According to r2SCAN + SOC, Ag₂GeP₂ (#122) (remark: The undoped crystal's own electrons and holes change the coefficient by 10 μV/K or more up to 10¹⁹ per cm³ at 300 K, up to 10¹⁹ at 600 K and up to 10²⁰ at 900 K, and the second set's often at heavier doping and lower temperature too. Those values, of which some even have their sign reversed, hang on the overlap, and on giving electrons and holes the same relaxation time. r2SCAN can close a real gap. HSE06 gives these bands a gap of 0.19 eV) has a undoped Seebeck coefficient with scattering by density of states (300 K) of 24 μV/K, a undoped Seebeck coefficient with scattering by density of states (600 K) of 2 μV/K and a undoped Seebeck coefficient with scattering by density of states (900 K) of -12 μV/K. At the r2SCAN+rVV10 with HSE06 band edges level, the ε-GaSe(0001)/Er₂O₂Se(0001) interface, lattice match 2 (remark: 4f levels left out) shows a valence offset (film less substrate) of -0.710 eV and a conduction offset (film less substrate) of -1.90 eV. At the r²SCAN level, NaNbO3 (R3c) (remark: without LO-TO splitting) shows a top optical phonon of 916 cm-1. According to r2SCAN+rVV10 with HSE06 band edges, the CaO(100)/Cu₃TaSe₄(100) interface has a valence offset (film less substrate) of -0.978 eV and a conduction offset (film less substrate) of 1.94 eV. At the r2SCAN+rVV10 level, GaInZnTe₄ (#82) shows an elastic constant (C11) of 53.0 GPa, an elastic constant (C12) of 31.1 GPa, an elastic constant (C13) of 24.6 GPa, an elastic constant (C33) of 50.0 GPa, an elastic constant (C44) of 24.9 GPa and an elastic constant (C66) of 32.1 GPa. At the r²SCAN level, the (110) surface of HfV2O6 (C2/m) (12.9 Å film) shows a largest spin moment on one atom of 0.809 μB. According to PET-MAD-S 1.6 (machine-learned potential), BeNa₂GeSe₄ (#82) has an energy of formation of -0.91 eV/atom. At the r²SCAN level, a slab model of the (010) surface of InTi₂Hf₃ (~13 Å slab cut parallel to {110} of the tetragonal parent structure, with Al occupying the outermost Ti sites) shows a work function of 4.09 eV. Experiment gives InVO4 (Cmcm) a volume of 13.53 Å³/atom (diffraction). At the PBE+D3 level, InVO4 (Cmcm) shows a volume of 13.8 Å³/atom. At the r²SCAN level, AlZnZrMg (#47) (remark: metallic, and in good metals electrons carry most of the heat) shows a bulk over shear modulus of 1.39, a longitudinal sound speed of 6.04 km/s, a transverse sound speed of 3.66 km/s, a mean sound speed of 4.05 km/s, a Debye temperature of 460 K and a minimum lattice thermal conductivity of 1.1 W/(m K). According to HSE, La₂LiCsO₄ (#63) has a computed least direct gap of 4.71 eV and a computed band gap with spin-orbit coupling of 4.56 eV. At the r²SCAN level, NbHfSb (#62) shows a mean Bader charge (Hf) of 1.24 e, a mean Bader charge (Nb) of 0.32 e and a mean Bader charge (Sb) of -1.56 e.